Simulation summary

Task: estimate the r2SCAN+U+rVV10 result for HgNpVI6 (P312).
Answer: electron effective mass m* 15.00 m_0

Task: estimate the PBEsol result for the (11-22) facet of Ti2Sc3Ge3 (P6_3/mcm, hexagonal).
Answer: γ_surf 1.8 J/m2

Q: What does r2SCAN+rVV10 give for MoMnSe4 (P-6m2, hexagonal)?
A: The ab-plane effective electron mass is 1.6 m_0 and the effective mass of electrons along the crystallographic c axis is 2.2 m_0.

Q: What does r2SCAN give for Ag2Mg3Sc (P6_3/mmc, hexagonal)?
A: The mean atomic volume is 20 Å3/atom.

Task: estimate the r2SCAN result for Ca3Ag3Zn (C2/m).
Answer: ωp 3.73 eV, root-mean-square Fermi velocity 5.31 ×10⁵ m/s, ρλ 20.3 ×10⁻¹⁶ Ω m², lowest plasma frequency ωp 2.92 eV, maximum Drude plasma frequency 4.09 eV and electrical resistivity times electron mean free path (ρ·λ) for transport along the best axis 17.0 ×10⁻¹⁶ Ω m²

Task: estimate the SevenNet-0 (machine-learned potential) result for Sn4Pd3 (R-3m, rhombohedral).
Answer: lowest Γ-point phonon frequency excluding acoustic modes (imaginary reported as negative) 37.56 cm⁻¹

Task: estimate the r2SCAN result for NiTi4Si4 (Pnma, orthorhombic).
Answer: formation energy per atom -0.8 eV per atom

Q: What does r2SCAN give for SnZn3Zr2 (Fmmm, orthorhombic)?
A: The nearest-neighbour spacing d(Zn–Zn) is 2.44 Å, the Zn–Sn nearest-neighbor distance is 2.63 Å, the Zr–Zn nearest-neighbor distance is 2.93 Å and the Zr–Sn nearest-neighbor distance is 3.02 Å.

Q: What does r2SCAN give for amorphous Lu2O3 on InSb (remark: a learned potential made the glass; this method failed its lab check)?
A: The volumetric mass density of the gate dielectric is 9.266 g cm⁻³ and the insulator ε∞ is 3.665.

Q: What does r2SCAN give for CuAcF6 (R-3m, rhombohedral) (remark: not the ground state)?
A: The formation energy per atom is -3.1 eV per atom.

Task: estimate the PBEsol result for BiTi (P6_3/mmc, hexagonal) (NiAs-type before relaxation).
Answer: D(E) averaged from about 0.2 eV below to about 0.2 eV above EF 0.944 states/eV per atom, average Fermi velocity 2.221 10⁵ m/s and ΔE relative to the CsCl-type structure -142.1 meV atom⁻¹

Q: What does r2SCAN give for Sn6Mn6Mg (P6/mmm, hexagonal)?
A: The average Bader volume per Mg atom is 7.5 Å³, the average Bader volume per Mn atom is 14.2 Å³ and the average Bader volume per Sn atom is 25.9 Å³.

Task: estimate the r2SCAN result for the (010) facet of AlGa2Ca8 (C2/m, monoclinic) (terminated by AlGa2Ca8 over AlGa2Ca8).
Answer: electron work function 3.1 eV

Q: What does r2SCAN give for AlB12C2 (Cm, monoclinic) (300 K)?
A: The median heat-carrier MFP is 220 nm, the thermal-conductivity-weighted median phonon group velocity is 8.3 km/s and the median τ of heat-carrying phonons is 26 ps.

Task: estimate the rSCAN result for hexagonal CdSe.
Answer: computed VBM–CBM gap 1.0 eV
In experiments on it, the band gap is 1.7 eV (bulk).

Task: estimate the r2SCAN + SOC result for n-type conduction in NbAlSr2O6 (Fm-3m, cubic).
Answer: 600 K Seebeck coefficient when doped to 1e+18 carriers per cubic centimeter -743 μV K⁻¹, 600 K Seebeck coefficient when doped to 1e+19 carriers per cubic centimeter -545 μV K⁻¹, 600 K Seebeck coefficient when doped to 1e+20 carriers per cubic centimeter -350 μV K⁻¹ and 600 K Seebeck coefficient when doped to 1e+21 carriers per cubic centimeter -172 μV K⁻¹

Q: What does r2SCAN give for the (112) facet of GaScPr2O6 (P2_1/c, monoclinic)?
A: The γ_surf is 1.3 J/m2.

Q: What does r2SCAN give for PtK2F6 (P-3m1, trigonal)?
A: The energy above hull (E_hull) is 0.0 meV atom⁻¹, the cohesive energy is 3.79 eV per atom, the density ρ is 4.88 g cm⁻³ and the formation energy per atom including spin-orbit coupling is -2.399 eV per atom.
As measured, it has a formation enthalpy of -2055 kJ/mol (at 298 K, by solution calorimetry).

Task: estimate the r2SCAN+rVV10 result for SnAlBa2S5 (Cmc2_1, orthorhombic).
Answer: Al-site Vzz -1.34 ×10²¹ V/m², aluminum electric field gradient (EFG) asymmetry parameter 0.69, magnitude of the Al quadrupole coupling constant 4.76 MHz, maximum aluminum nuclear quadrupole resonance (NQR) frequency 1.33 MHz, Sn-site Vzz -7.31 ×10²¹ V/m² and tin electric field gradient (EFG) asymmetry parameter 0.35

Task: estimate the r2SCAN result for the (10-11) facet of Ga3Ni4Mn (R-3m, rhombohedral) (terminated by half a plane of Ga over Ni, Ga, Ni and Mn).
Answer: electron work function 4.6 eV

Q: What does r2SCAN give for ZrTe3O8 (Ia-3, cubic)?
A: The energy above hull (E_hull) is 0.0 meV atom⁻¹, the cohesive energy is 4.69 eV per atom, the density ρ is 5.41 g cm⁻³ and the formation energy per atom including spin-orbit coupling is -1.735 eV per atom.

Task: estimate the RPA@PBEsol result for Fe2B (I4/mcm, tetragonal) (remark: doubtful: it includes the strain energy of another functional's geometry).
Answer: formation energy per atom -0.2 eV per atom
In experiments on it, the formation enthalpy is -0.246 eV/atom (298 K).

Task: estimate the r2SCAN + SOC result for WTb3B7 (Cmcm, orthorhombic) (remark: The undoped crystal's own electrons and holes change the coefficient by 10 μV/K or more up to 10²¹ per cm³ at 300 K, up to 10²¹ at 600 K and up to 10²¹ at 900 K, and the second set's often at heavier doping and lower temperature too. Those values, of which some even have their sign reversed, hang on the overlap, and on giving electrons and holes the same relaxation time. r2SCAN can close a real gap. In the DFT code and without spin-orbit coupling, HSE06 gives these bands no gap).
Answer: intrinsic electrical conductivity in the c direction divided by the relaxation time at 300 K 34 ×10¹⁸ per Ω m s, intrinsic electrical conductivity in the c direction divided by the relaxation time at 600 K 44 ×10¹⁸ per Ω m s and intrinsic electrical conductivity in the c direction divided by the relaxation time at 900 K 52 ×10¹⁸ per Ω m s

Q: What does r2SCAN, from the optical spectrum give for Zr4HfC4 (C2/m, monoclinic)?
A: The free-carrier plasma energy is 3.42 eV.

Q: What does r2SCAN+U shifted to the HSE06 gap give for VMgO2 (R-3m, rhombohedral)?
A: The lowest photon energy with direct absorption coefficient α_dir ≥ 1 μm⁻¹ is 3.93 eV, the computed E_onset − Eg is 0.78 eV, the lowest photon energy with direct absorption coefficient α_dir ≥ 10 μm⁻¹ is 4.24 eV, the optical absorption coefficient for vertical transitions at a wavelength of 589 nm is 0.00 per μm and the theoretical maximum power conversion efficiency of a 0.5 μm thick solar cell from direct absorption is 0.1 %.

Q: What does r2SCAN+rVV10 give for amorphous Si53Al47 oxynitride with 7% N (remark: a learned potential made the glass)?
A: The average Z*(Al) is 2.75 e, the average Z*(N) is -2.01 e, the average Z*(O) is -1.72 e and the average Z*(Si) is 3.17 e.

Task: estimate the r2SCAN shifted to the HSE06 gap + SOC result for CsPbScCl6 (P312).
Answer: lowest photon energy with direct absorption coefficient α_dir ≥ 1 μm⁻¹ 4.79 eV, computed E_onset − Eg 0.00 eV, lowest photon energy with direct absorption coefficient α_dir ≥ 10 μm⁻¹ 4.79 eV, optical absorption coefficient for vertical transitions at a wavelength of 589 nm 0.00 per μm and theoretical maximum power conversion efficiency of a 0.5 μm thick solar cell from direct absorption 0.0 %

Task: estimate the SevenNet-0 (machine-learned potential) result for Cs2TlAs (Amm2) (remark: doubtful: it relaxed to a cell whose proportions differ from the given one's by over 8%).
Answer: Hill shear modulus 5.74 GPa, VRH Young's modulus 14.56 GPa, ν (Hill average) 0.268, longitudinal wave speed cL in a polycrystal 1.903 km/s, transverse wave speed cT in a polycrystalline solid 1.071 km/s and Debye temperature (elastic) 99.56 K

Task: estimate the r2SCAN+rVV10 result for the CoSi2(111) (Fm-3m)/TiS2(0001) (P-3m1) interface.
Answer: shortest nearest-neighbour distance across the interface 2.29 Å and interfacial dipole -0.791 eV

Q: What does r2SCAN give for Sn4Li6O11 (P-1, triclinic)?
A: The computed smallest direct gap is 3.36 eV and the bandgap calculated with spin–orbit coupling (SOC) is 3.24 eV.

Task: estimate the r2SCAN+U result for OsNiRb2O6 (P-3m1, trigonal).
Answer: formation energy per atom -1.4 eV per atom

Task: estimate the r2SCAN result for Al8Cr4Pr (I4/mmm, tetragonal).
Answer: largest sphere-integrated spin magnetic moment (4f moments omitted) 2.99 μB and altermagnetic stabilisation energy, min E_other − min EAM -196 meV per magnetic atom